r2SCAN meta-GGA run on FeNi5Zn2 (space group I4/mmm) finished: bulk modulus = 185 GPa
r2SCAN meta-GGA run on Sn3AlBa4 (space group Pmm2, orthorhombic) finished: bulk modulus = 29 GPa
r2SCAN meta-GGA run on GaPdRhMn (space group F-43m, cubic) (remark: doubtful: the cell is unstable against strain in DFT) finished: bulk modulus = 177 GPa
r2SCAN+rVV10 run on Ga4Tb3Pr2 (space group P21/c, monoclinic) finished: bulk modulus = 64 GPa
r2SCAN meta-GGA run on SnGa4O8 (space group C2/m, monoclinic) finished: bulk modulus = 165 GPa
r2SCAN meta-GGA run on LiBiF6 (space group R-3) finished: bulk modulus = 20 GPa
r2SCAN+rVV10 run on SbAsI6 (space group R3) finished: bulk modulus = 13 GPa
SCAN run on fcc iridium finished: bulk modulus = 413 GPa; vs measured: bulk modulus = 341 GPa (fcc, powder, 300 K, XRD in diamond-anvil cell)
r2SCAN meta-GGA run on Rh2GdB2C (space group I4/mmm, tetragonal) finished: bulk modulus = 211 GPa
r2SCAN+rVV10 run on In2Mg2Se4S (space group P-3m1, trigonal) finished: bulk modulus = 38 GPa
DFT (PBEsol) run on CsRbAlInO4 (space group P2/m) finished: bulk modulus = 106 GPa
r2SCAN meta-GGA run on Sc4P3 (space group I4/mmm, tetragonal) finished: bulk modulus = 88 GPa
r2SCAN meta-GGA run on Al3WNb12 (space group Pmmm, orthorhombic) finished: bulk modulus = 177 GPa
r2SCAN meta-GGA run on Ni5In3 (space group Cmmm) finished: bulk modulus = 150 GPa
r2SCAN meta-GGA run on GaSiO3 (space group P21, monoclinic) finished: bulk modulus = 40 GPa
r2SCAN meta-GGA run on Cd2GeSiAs4 (space group I-4, tetragonal) finished: bulk modulus = 65 GPa